First-principles data

SrSn2As2 [R-3m] by r²SCAN+rVV10 → shear modulus 35.5 GPa, E 85.4 GPa, ν 0.20, calculated density 5.73 g/cm³, inverse volume compressibility 46.6 GPa, elastic anisotropy (universal index) 1.4
EuUBr6 [C2/c] by r²SCAN+rVV10 → saturation magnetic polarisation Js 0.090 T, spin polarization ratio at the Fermi level 28 %
Y5Ir2In4 [Pbam] by r2SCAN → density of states at the Fermi energy 0.53 per eV per atom
Sc3Ag2Zn7 [R-3m] by r2SCAN → mean Bader effective charge QB of Sc 1.51 e, mean Bader effective charge QB of Ag -0.64 e, mean Bader effective charge QB of Zn -0.47 e
1T-molybdenum(IV) telluride [P-3m1] by BEEF-vdW → mean atomic volume 27.0 Å3/atom; vs measured: MoTe2 (P63/mmc): volume = 24.96 Å³/atom (diffraction)
Mo2MnGa [Fm-3m] by PBEsol → largest atomic magnetic moment 1.49 Bohr magnetons, saturation magnetic polarisation Js 0.00 T, absolute spin polarisation at the Fermi level 0.00 %, energy by which FM order is favored over the best competing order -15 meV per magnetic atom
Ba2AlBi2 [Ibam] by r²SCAN+rVV10 → Al NQCC (absolute value) 0.478 MHz, highest ν_NQR(Al) 0.132 MHz, main component Vzz of the EFG tensor at Bi -38.8 ×10²¹ V/m², Bi-site field-gradient asymmetry parameter 0.53, Bi NQCC (absolute value) 396 MHz, highest ν_NQR(Bi) 64.4 MHz
VMo2Cr [P4/mmm] by r2SCAN → imaginary part of the interband dielectric function at 3 eV 25, imaginary part of the interband dielectric function at 5 eV 16